Simulation summary

Formula & Symmetry & Functional & Result & measured \\
\hline
La4In5Te13 & Pbam & r2SCAN & E_form -1.06 eV per atom & - \\
intermetallic Ta2Pd9Sn & P4/mmm & r2SCAN & bare plasma frequency ωpl 2.31 eV; rms electron group velocity at EF 2.31 ×10⁵ m/s; interconnect figure of merit ρλ 23.6 ×10⁻¹⁶ Ω m²; minimum plasma frequency 1.68 eV; largest principal plasma frequency 2.57 eV; product of resistivity and electron mean free path along the most favourable axis 19.8 ×10⁻¹⁶ Ω m² & - \\
calcite-type VBO3 & R-3c & r2SCAN & average volume per atom 8.9 Å^3/atom & volume 8.64 Å³/atom (diffraction) \\
Li2InAlF6 (lithium indium aluminum fluoride) & Imm2 & r2SCAN & average Bader charge of Li 0.91 e; average Bader charge of In 0.94 e; average Bader charge of Al 2.64 e; average Bader charge of F -0.90 e & - \\